Calculated properties

r²SCAN gives AsBiO5Sr in P-1 an electronic permittivity of 3.63, an ionic permittivity of 8.13, a refractive index of 1.90, a birefringence of 0.134, a reflectance below the gap of 0.097 and an electronic polarisability of 14.1 Å³ per formula unit.
r²SCAN with HSE06 band edges predicts that a Sr vacancy in perovskite strontium stannate in Pnma has an emission width at 300 K (electron capture at charge -1) of 0.61 eV.
r²SCAN with HSE06 band edges predicts that H in an interstitial position in half-Heusler GaPtTa has a zero phonon line (hole capture at charge -1) of 0.89 eV, a relaxation energy (hole capture at charge -1) of 0.12 eV, a mean phonon energy (hole capture at charge -1) of 24 meV, a lower bound on the Huang Rhys factor (hole capture at charge -1) of 4.9, a classical barrier to nonradiative capture (hole capture at charge -1) of 1.25 eV and an emission peak if radiative (hole capture at charge -1) of 0.77 eV.
r²SCAN predicts that Au2ScSn in Cmcm has a unscreened plasma energy of free electrons of 4.29 eV, a least unscreened plasma energy over polarisations of 3.23 eV, a lowest plasmon of 11.10 eV, a plasmonic quality −ε1/ε2 at 633 nm of 0.20, a sunlight absorbed by an opaque piece of 38 % and a daylight through a 10 nm film of 19 %.
r²SCAN gives AgSiSr2 in P2_1/m a colour CIELAB (L*) of 74, a colour CIELAB (a*) of 5, a colour CIELAB (b*) of 7 and a colour CIELAB (C*) of 9.
r²SCAN+U predicts that CeI6Li2Rb in R3 has a magnetisation of 0.029 T.
r²SCAN predicts that Cs2LiGaF6 in Fm-3m has a volume of 15 Å³/atom. When Cs2LiGaF6 (P-3m1) is measured, the volume is 17.20 Å³/atom (diffraction).
r²SCAN predicts that Co4FeGa5 in P4/mmm has a magnetisation of 0.003 T and a spin polarisation at Fermi level of -2 %.
r²SCAN gives EuF7Hf in P2_1 a field gradient Vzz (Hf) of 4.51 ×10²¹ V/m², a field gradient's asymmetry (Hf) of 0.73, a quadrupole coupling size (Hf) of 367 MHz and a highest NQR line (Hf) of 74.2 MHz.
derived from HSE06, and from the study of self-trapping (r²SCAN+rVV10, with the carrier's self-interaction removed), with any spin-orbit correction gives alpha-Bi2O5Se in Aem2 a calculated band gap, with any spin-orbit shift, less the depth of the self-trapped electron's level of 1.13 eV.
r²SCAN predicts that AsCo2PSr in I4mm has a mean spins with what they induce (Co) of 0.59 μB.
r²SCAN gives the 99Ru Mössbauer spectrum of Rh3RuTi4 in P4/mmm an isomer shift against Ru metal (Ru) of 0.00 mm/s, a quadrupole coupling (Ru) of -0.07 mm/s, a field gradient Vzz (Ru) of -0.90 ×10²¹ V/m² and a field gradient's asymmetry (Ru) of 0.00.
r²SCAN gives Pb2ZrTiO6 in P4mm a nearest neighbours (Ti–O) of 1.74 Å, a nearest neighbours (Zr–O) of 1.97 Å and a nearest neighbours (Pb–O) of 2.52 Å.
r²SCAN predicts that SScTeY in R3m has an elastic constant (C11) of 136 GPa, an elastic constant (C12) of 39.9 GPa, an elastic constant (C13) of 55.3 GPa, an elastic constant (C33) of 162 GPa, an elastic constant (C44) of 57.5 GPa and an elastic constant (C14) of -10.9 GPa.
r²SCAN predicts that MgTiF6 in R-3 has a net moment of 0.0 μB/atom.
r²SCAN gives Ag3Co2Ni in P3m1 ((0001) biaxial strain, ε∥ = +2%, ε⊥ = 0) a calculated band gap of 0.0 eV.
N12 gives Cd4MgSe5TeZn in Cm (biaxial ε∥ = -2%, (001) plane) an energy relative to the unstrained cell of 5.271 meV/atom and a mean in-plane stress, positive in tension of -1.379 GPa.
r²SCAN gives the (110) face of Fe7Si in I4/mmm (outermost layer 4 Fe, subsurface Fe3Si) a work function of 3.8 eV.
r²SCAN+rVV10 gives KYCuSe3 in P21/m a field gradient Vzz (K) of -0.82 ×10²¹ V/m², a field gradient's asymmetry (K) of 0.63, a quadrupole coupling size (K) of 1.19 MHz, a highest NQR line (K) of 0.634 MHz, a field gradient Vzz (Y) of 2.64 ×10²¹ V/m² and a field gradient's asymmetry (Y) of 0.02.
r²SCAN predicts that SiSnSr in C2/m has a bulk modulus of 45 GPa.
the study of a defect (r²SCAN, against HSE06's band edges) predicts that an O interstitial in hafnium titanate in P-1 has a defect's formation energy in mid-gap, under the growth that favours it of 2.29 eV and an interstitial's formation energy in mid-gap, from its element of 1.19 eV.
LDA (VWN) predicts that IrMo2Rh in I4/mmm has a density of states within about 0.2 eV of the Fermi level of 0.532 states/eV per atom and a mean Fermi velocity of 6.968 10⁵ m/s.
r²SCAN predicts that CaIr8Lu3Sc4 in Pm-3m has a volume of 18 Å³/atom.
r²SCAN with spin–orbit coupling predicts that holes in cesium hexafluorogermanate in Fm-3m (remark: The holes are so heavy that they may hop rather than move in bands, which the calculation assumes) has a Seebeck coefficient at 900 K (doping 1e+18 per cm³) of 943 μV/K, a Seebeck coefficient at 900 K (doping 1e+19 per cm³) of 746 μV/K, a Seebeck coefficient at 900 K (doping 1e+20 per cm³) of 548 μV/K and a Seebeck coefficient at 900 K (doping 1e+21 per cm³) of 349 μV/K.
PET-OMat-S (machine-learned potential) predicts that CuInPtSc in F-43m has a volume of 17 Å³/atom.
r²SCAN gives MgNTi3 in Cmcm a nearest neighbours (Ti–N) of 2.04 Å and a nearest neighbours (Mg–Ti) of 2.80 Å.
r²SCAN+rVV10 gives C9H11N3O2 in P-1 a hole mass (at 15° from [10−1]) of 6.7 m_e, a hole mass (at 18° from [110]) of 11 m_e and a hole mass (at 30° from a) of 27 m_e.
r²SCAN+rVV10 predicts that As4EuNa5Ta in Cc has a volume of 26 Å³/atom.
r²SCAN gives GeNi4Pd4Sn3 in Cm a volume of 15 Å³/atom.
GGA-PBEsol predicts that a neutral Mn vacancy in WMn2Ga in Fm-3m (32-atom cell, from the pure elements) has a defect formation energy of 1.4 eV.
HSE gives Al2CaTe4 in P4/nbm (biaxial ε∥ = -1%, (001) plane) a calculated smallest direct gap of 2.131 eV.
GGA-PBEsol gives PtTa6V2 in Immm a lowest optical phonon at the zone centre (negative if imaginary) of 87.96 cm⁻¹.